| formula | symmetry | case | theory | cell volume per atom [Å³ per atom] | expt. |
|---|---|---|---|---|---|
| PrRh4B4 | P42/nmc, no. 137 | - | r²SCAN | 12.0 | - |
| Mg4InPSe4 | Pmn21, no. 31 | - | r2SCAN+rVV10 | 25.9 | - |
| Au<sub>2</sub>Zn<sub>7</sub> | P-3m1 | - | r²SCAN | 14.8 | - |
| Ti<sub>2</sub>OSe<sub>2</sub> | I4/mmm | - | HSE06+D3 | 17.7 | - |
| Ni<sub>3</sub>PtAl<sub>8</sub> | Pm-3m | - | BEEF-vdW | 16.0 | - |
| NaFeS2 | C2/m | - | r2SCAN+rVV10 | 21.9 | NaFeS2 (I222): volume = 22.84 Å³/atom (diffraction) |
| CuMnPa2O8 | P1 | - | r²SCAN | 11.7 | - |
| BaLaAuTe2Se | Cmcm | - | r2SCAN+rVV10 | 31.4 | - |
| La<sub>3</sub>Cu | Cmcm | - | r²SCAN | 30.6 | - |
| AgAlS2 | Pna21 | - | HSE06 | 21.5 | AgAlS2 (P3m1): volume = 18.14 Å³/atom (diffraction) |
| Cs<sub>2</sub>CdNiF<sub>6</sub> | Fm-3m | - | r2SCAN+U | 16.1 | - |
| Li6Mg7Ni12Ta2O27 | P-3m1 | - | r2SCAN+U | 9.2 | - |
| CsNaZnH4 | P21/m | - | r²SCAN | 17.0 | - |
| La<sub>4</sub>ZnSe<sub>2</sub>S | P2/m | - | r2SCAN+rVV10 | 27.9 | - |
| ordered Mg<sub>0.5</sub>Cd<sub>0.5</sub>S | Pmn2<sub>1</sub> | - | r²SCAN | 22.0 | - |
| Rb2NbF4 | I4/mmm | - | r2SCAN-L | 18.3 | - |
| trirutile MgBi<sub>2</sub>O<sub>6</sub> | - | -1% biaxial strain in the (001) plane | MACE-MPA-0 (machine-learned potential) | 13.2 | - |
| SrSn(SO<sub>4</sub>)<sub>2</sub> | P-3 | - | r²SCAN | 15.5 | - |
| RuRhAu2 | F222 | - | WC | 15.3 | - |
| D022-type Ni<sub>3</sub>Al | - | - | EAM (force field) | 10.9 | - |
| Pd2CuZn | Cmmm | - | r²SCAN | 13.5 | - |
| Tl<sub>4</sub>Nb<sub>2</sub>S<sub>11</sub> | P-1 | - | r2SCAN+D4 | 26.2 | volume = 25.44 Å³/atom (diffraction) |
| Na<sub>2</sub>AcPaSe<sub>4</sub> | P2/m | - | r2SCAN+rVV10 | 28.0 | - |
| Fe<sub>2</sub>Co<sub>3</sub>Pd<sub>4</sub> | C2/m | - | r²SCAN | 13.2 | - |
| Ca5Mg4V6O24 | I4122 | - | r2SCAN+U | 12.2 | - |
| CaTi<sub>2</sub>VN<sub>4</sub> | P2/c | - | r²SCAN | 10.3 | - |
| In<sub>4</sub>Se<sub>3</sub> | R-3m | - | r²SCAN | 26.3 | - |
| Ti4O4N | I4/m | - | r²SCAN | 10.1 | - |
| ErAu | Pm-3m | - | r²SCAN | 22.1 | volume = 22.08 Å³/atom (diffraction) |
| RbOsF8 | P4/nmm | - | r²SCAN | 14.2 | - |
| LiY<sub>2</sub>O<sub>3</sub> | Cmmm | - | r²SCAN | 12.6 | - |
| GaSb3N3As | P3m1 | - | PBEsol | 18.7 | - |